crystal	symmetry	system	theory	result	lab value
NbMo3	Cmmm	-	GGA-PBEsol	v_t (polycrystal) 3.325 km/s; Debye temperature from elastic constants 441.1 K	-
AgBi3Te3S2	C2/m	-	GGA-PBE	D_calc 7.01 g/cc; ΔE vs. competing phases 42 meV atom⁻¹; atomization energy per atom 2.83 eV/atom; density of states at the Fermi level 0.02 per eV per atom	-
Hf2Au	I4/mmm	-	GGA-PBEsol	bulk modulus 148 GPa	-
Cs2SnTe5	I4/mcm	-	r²SCAN	ΔE_f -0.68 eV/atom	-
phosgenite (lead chlorocarbonate)	-	-	r2SCAN+rVV10	D_calc 6.23 g/cc; ΔE vs. competing phases -13 meV atom⁻¹; atomization energy per atom 4.65 eV/atom	density = 6.134 g/cm³ (phosgenite, single crystal)
2H-LiNbS2	P63/mmc	uniaxial [0001] strain of -1%	PET-MAD-S 1.6 (machine-learned potential)	volume 15.8 Å3/atom	unstrained LiNbS2 (P63/mmc): volume = 15.49 Å³/atom (diffraction)
In3Na5O4	Pmm2	uniaxial [010] strain of -1%	GGA-PBE	volume 18.7 Å3/atom	-
Nb3AsI6	P-6	-	r2SCAN+rVV10	volume 34.3 Å3/atom	-
GaBP2	P3m1	biaxially strained by +2% in the (0001) plane	GGA-PBEsol	isotropic shear modulus μ (Hill approximation) 76.48 GPa; Young's modulus E in the Hill approximation 182.1 GPa; C11 191.5 GPa; C12 41.25 GPa; C13 34.42 GPa	-
NaBH3	C2/m	metal: Na	r²SCAN	reductive stability limit versus sodium metal 0.10 V; Q_red (first step, Na uptake) 849 mAh/g; anodic limit vs. Na 0.10 V; Na capacity of the first oxidation step 202 mAh/g	-
RbTlTeBr6	F-43m	-	HSE	calculated band gap 2.38 eV	-
elpasolite Rb2NaYF6	-	-	r²SCAN	D_calc 3.83 g/cc; atomization energy per atom 4.78 eV/atom	-